Simulation summary

PET-OMAD-S (machine-learned potential) run on rock-salt CdO finished: mean linear expansion coefficient α at 300 K = 12.97 ppm/°C, Grüneisen γ(300 K) = 1.879, Cp(300 K) = 45.72 J/(mol K), entropy S at T = 298.15 K = 57.76 J/(mol K) [observed: linear thermal expansion coefficient 13.4 10⁻⁶/K (NaCl type, mean coefficient on heating, labelled alpha-1000), heat capacity 43.43 J/(mol K), standard entropy 54.8 J/(mol K) (fcc, 298 K)]
a learned potential, harmonic, at constant volume, on a structure that the potential relaxed and DFT didn't run on Cs2NaSbS4 in I-42m, #121 finished: harmonic phonon heat capacity at 298 K calculated with a machine-learned potential = 186.4 J/(mol K)
PET-MAD, harmonic (on a structure that the potential relaxed and DFT didn't) run on CaO2 in Immm finished: upper-to-lower edge frequency ratio of the lowest phonon band gap (machine-learning potential, 1 if no gap) = 1.88, zero-point energy from a machine-learned potential = 60.7 meV atom⁻¹, harmonic lattice entropy at 298 K from ML force field phonons = 62.1 J/(mol K), harmonic phonon heat capacity at 298 K calculated with a machine-learned potential = 60.3 J/(mol K)
PET-OMat, harmonic, on a structure that the potential relaxed and DFT didn't run on NaCo2As2 in I4/mmm, element: Na finished: upper-to-lower edge frequency ratio of the lowest phonon band gap (machine-learning potential, 1 if no gap) = 1, zero-point energy from a machine-learned potential = 33.9 meV atom⁻¹, harmonic lattice entropy at 298 K from ML force field phonons = 162.0 J/(mol K), Na phonon band center (MLIP) = 120 cm⁻¹, mean force constant ⟨F⟩ of sodium calculated with a machine-learning interatomic potential = 20 N/m, 1D u_rms (Na, 0 K, ML potential) = 0.0801 angstrom
DFT (PBEsol) run on w-BAs finished: softest optical mode frequency at q = 0 (negative if unstable) = 130.3 cm⁻¹, mean linear expansion coefficient α at 300 K = 3.895 ppm/°C, linear thermal expansion coefficient perpendicular to the c axis at 300 K = 3.793 ppm/°C, linear thermal expansion coefficient parallel to the c axis at 300 K = 4.098 ppm/°C, Grüneisen γ(300 K) = 0.791, Cp(300 K) = 34.40 J/(mol K) [observed: BAs (F-43m): heat capacity 34.98 J/(mol K) (300 K, handbook value); BAs (cubic, F-43m): linear thermal expansion coefficient 3.85 10⁻⁶/K (X-ray diffraction), Grüneisen parameter 0.82; BAs (zinc blende, F-43m): linear thermal expansion coefficient 3.85 10⁻⁶/K (298 K, temperature-dependent X-ray diffraction)]
PET-OMAD, harmonic (on a structure that the potential relaxed and DFT didn't) run on potassium indium tin telluride KInSnTe4 in I222, #23, element: In finished: upper-to-lower edge frequency ratio of the lowest phonon band gap (machine-learning potential, 1 if no gap) = 1, zero-point energy from a machine-learned potential = 17.4 meV atom⁻¹, harmonic lattice entropy at 298 K from ML force field phonons = 356.3 J/(mol K), harmonic phonon heat capacity at 298 K calculated with a machine-learned potential = 170.8 J/(mol K), In phonon band center (MLIP) = 112 cm⁻¹, 1D u_rms (In, 298 K, ML potential) = 0.187 angstrom
harmonic phonons (r²SCAN+rVV10, with PBEsol+U's Born charges) run on thallium cobalt manganese oxide TlCoMn3O8 in R-3m, #166 finished: ratio of the frequencies just above and just below the lowest phonon gap in r2SCAN (1 for a gapless spectrum) = 1.03, r2SCAN zero-point vibrational energy = 75.9 meV atom⁻¹, DFT (r2SCAN) vibrational entropy at T = 298 K = 231 J/(mol K), CV(298 K) from r2SCAN harmonic phonons = 230 J/(mol K)
PET-OMAD-S (machine-learned potential) run on Al2GaN3 in I4/mmm finished: entropy S at T = 298.15 K = 81.06 J/(mol K)
a learned potential, quasi-harmonic to first order, at constant pressure, on a structure that the potential relaxed and DFT didn't run on Nd4N3S in Pm-3m, #221 finished: constant-pressure heat capacity at 300 K from a machine-learning potential = 188.8 J/(mol K)
DFT (PBEsol) run on cadmium mercury sulfide Cd2HgS3 in Imm2, #44 finished: softest optical mode frequency at q = 0 (negative if unstable) = 32.37 cm⁻¹, mean linear expansion coefficient α at 300 K = 3.132 ppm/°C, Grüneisen γ(300 K) = 0.372, Cp(300 K) = 139.62 J/(mol K), entropy S at T = 298.15 K = 232.68 J/(mol K)
r²SCAN+rVV10, harmonic run on intermetallic BaMg2Bi2 in P-3m1, #164 finished: highest frequency in the r²SCAN phonon dispersion = 254 cm⁻¹, wavenumber of the largest imaginary mode at the r²SCAN level (written as negative, 0 if absent) = 0 cm⁻¹, frequency ω of the softest q = 0 optical phonon (r2SCAN with a dispersion correction, imaginary values given as negative) = 54 cm⁻¹, CV(298 K) from r2SCAN harmonic phonons = 120.0 J/(mol K), average vibrational frequency of Ba (r2SCAN) = 79 cm⁻¹, square root of the one-axis MSD of barium atoms at 298 K from vdW-corrected r²SCAN = 0.110 angstrom
DFT (PBEsol) run on antifluorite Li2Se in Fm-3m finished: mean linear expansion coefficient α at 300 K = 23.23 ppm/°C, Grüneisen γ(300 K) = 1.201, Cp(300 K) = 66.75 J/(mol K), entropy S at T = 298.15 K = 75.03 J/(mol K) [observed: heat capacity 71.47 J/(mol K) (298.15 K), standard entropy 71.2 J/(mol K) (298 K)]
DFT (PBEsol) run on CsCl-type ScAg finished: mean linear expansion coefficient α at 300 K = 13.42 ppm/°C, Grüneisen γ(300 K) = 1.752, Cp(300 K) = 50.40 J/(mol K), entropy S at T = 298.15 K = 84.04 J/(mol K)
harmonic phonons (r²SCAN+U, with PBEsol+U's Born charges) run on iron fluoride FeF2 in Pbca, #61 finished: ratio of upper to lower edge of the lowest phonon band gap (r2SCAN+U, 1 if no gap) = 1, E_ZPE (r²SCAN+U) = 48.0 meV atom⁻¹, vibrational entropy at 298 K (r2SCAN+U) = 71.4 J/(mol K), CV at 298 K (harmonic, r²SCAN+U) = 64.8 J/(mol K) [observed: FeF2 (P42/mnm): heat capacity 67.8 J/(mol K) (295.91 K); FeF2 (tetragonal, P42/mnm): standard entropy 87 J/(mol K) (298 K)]
PBEsol, quasi-harmonic to first order, at constant pressure run on Ti2BC in Cmcm, #63 finished: constant-pressure heat capacity at 300 K calculated with PBEsol = 70.8 J/(mol K)
DFT (PBEsol) run on intermetallic TiAl in I4_1/amd, #141 finished: entropy S at T = 298.15 K = 48.10 J/(mol K) [observed: TiAl (P4/mmm): standard entropy 12.5 cal/(mol K) (298 K)]
PBEsol, harmonic run on intermetallic BaSr2Bi2 in P-3m1, #164 finished: PBEsol first phonon gap edge ratio (upper/lower, 1 if gapless) = 1, zero-point vibrational energy calculated with PBEsol = 14.1 meV atom⁻¹, phonon entropy at 298 K calculated with the PBEsol functional = 261.5 J/(mol K), PBEsol harmonic phonon heat capacity CV at 298 K = 123.0 J/(mol K)
PET-OMAD-S (machine-learned potential) run on potassium niobium sulfide KNbS2 in P6_3/mmc, #194 finished: softest optical mode frequency at q = 0 (negative if unstable) = 51.69 cm⁻¹, mean linear expansion coefficient α at 300 K = 11.08 ppm/°C, linear thermal expansion coefficient perpendicular to the c axis at 300 K = 14.59 ppm/°C, linear thermal expansion coefficient parallel to the c axis at 300 K = 4.048 ppm/°C, Grüneisen γ(300 K) = 1.326, Cp(300 K) = 90.60 J/(mol K)
DFT (PBEsol) run on tin germanide Sn3Ge5 in P-43m, #215 finished: Cp(300 K) = 189.84 J/(mol K), entropy S at T = 298.15 K = 298.48 J/(mol K)
PET-OMAD, quasi-harmonic to first order, at constant pressure, on a structure that the potential relaxed and DFT didn't run on intermetallic LiMg in Pm-3m, #221 finished: constant-pressure heat capacity at 300 K from a machine-learning potential = 47.0 J/(mol K)
a learned potential, harmonic, at constant volume, on a structure that the potential relaxed and DFT didn't run on MgB2N2 in R-3m, #166 finished: harmonic phonon heat capacity at 298 K calculated with a machine-learned potential = 62.0 J/(mol K)
PBEsol+DMFT at 600 K run on cubic perovskite SrCrO3 in Pm-3m, #221, double counting: following, kelvin: 600 finished: share of the density of states projected onto magnetic ions at the poorer gap edge in dynamical mean-field theory (0 if there is no gap or a wide band sets it) = 0.0 %, electronic heat capacity coefficient by DMFT = 25.5 mJ/(mol K²)
PBEsol, quasi-harmonic to first order, at constant pressure, with the electrons' part, if any run on Zr3AlN in Cmcm finished: constant-pressure heat capacity at 300 K calculated with PBEsol = 111.0 J/(mol K)
PET-OMat, quasi-harmonic to first order, at constant pressure (on a structure that the potential relaxed and DFT didn't) run on potassium lithium vanadium fluoride K2LiVF6 in Fm-3m, #225 finished: constant-pressure heat capacity at 300 K from a machine-learning potential = 239 J/(mol K)
DFT (PBEsol) run on wurtzite ZnS in P63mc finished: softest optical mode frequency at q = 0 (negative if unstable) = 69.06 cm⁻¹, mean linear expansion coefficient α at 300 K = 6.462 ppm/°C, linear thermal expansion coefficient perpendicular to the c axis at 300 K = 6.775 ppm/°C, linear thermal expansion coefficient parallel to the c axis at 300 K = 5.836 ppm/°C, Grüneisen γ(300 K) = 0.786, Cp(300 K) = 45.20 J/(mol K) [observed: linear thermal expansion coefficient 6.2 10⁻⁶/K (wurtzite 2H, 298 K, average coefficient); ZnS (sphalerite, F-43m): heat capacity 45.8 J/(mol K) (298 K); ZnS (zincblende, F-43m): Grüneisen parameter -0.14 (low-temperature limit, from thermal expansion)]
DFT (PBEsol) run on lime (CaO) finished: mean linear expansion coefficient α at 300 K = 11.82 ppm/°C, Grüneisen γ(300 K) = 1.599, Cp(300 K) = 42.86 J/(mol K), entropy S at T = 298.15 K = 40.08 J/(mol K) [observed: linear thermal expansion coefficient 13.1 10⁻⁶/K (NaCl type, 273 to 573 K), Grüneisen parameter 1.35 (300 K), heat capacity 42.8 J/(mol K) (lime, 298 K), standard entropy 39.75 J/(mol K)]
PET-OMAD-S (machine-learned potential) run on antifluorite Li2O finished: softest optical mode frequency at q = 0 (negative if unstable) = 441.9 cm⁻¹, mean linear expansion coefficient α at 300 K = 21.21 ppm/°C, Grüneisen γ(300 K) = 1.392, Cp(300 K) = 53.88 J/(mol K), entropy S at T = 298.15 K = 37.05 J/(mol K) [observed: linear thermal expansion coefficient 33.6 10⁻⁶/K (300 to 1280 K, mean linear coefficient), heat capacity 54.1 J/(mol K) (298 K), standard entropy 38 J/(mol K) (cubic)]
PET-OMAD-S (machine-learned potential) run on delafossite CuInO2 in R-3m, at 6 GPa finished: softest optical mode frequency at q = 0 (negative if unstable) = 116.2 cm⁻¹, mean linear expansion coefficient α at 300 K = 0.214 ppm/°C, Grüneisen γ(300 K) = 0.038, Cp(300 K) = 79.12 J/(mol K), entropy S at T = 298.15 K = 97.80 J/(mol K)
PET-OMAD-S (machine-learned potential) run on intermetallic CuRh in P4/mmm, #123 finished: mean linear expansion coefficient α at 300 K = 15.14 ppm/°C, Grüneisen γ(300 K) = 3.150, Cp(300 K) = 49.12 J/(mol K), entropy S at T = 298.15 K = 65.40 J/(mol K)
DFT (PBEsol) run on rock-salt TiN in Fm-3m finished: mean linear expansion coefficient α at 300 K = 6.520 ppm/°C, Grüneisen γ(300 K) = 1.785, Cp(300 K) = 37.24 J/(mol K), entropy S at T = 298.15 K = 29.42 J/(mol K) [observed: linear thermal expansion coefficient 9.35 10⁻⁶/K (298 to 1373 K), heat capacity 36.2 J/(mol K), standard entropy 30 J/(mol K) (cubic, 298 K)]
PET-OMat, quasi-harmonic to first order, at constant pressure (on a structure that the potential relaxed and DFT didn't) run on BaU2O7 in I41/amd finished: constant-pressure heat capacity at 300 K from a machine-learning potential = 207 J/(mol K)
a learned potential, harmonic, on a structure that the potential relaxed and DFT didn't run on intermetallic Os2Au3Al3 in P4/mmm, #123 finished: upper-to-lower edge frequency ratio of the lowest phonon band gap (machine-learning potential, 1 if no gap) = 1.67, zero-point energy from a machine-learned potential = 33.8 meV atom⁻¹, harmonic lattice entropy at 298 K from ML force field phonons = 276.0 J/(mol K)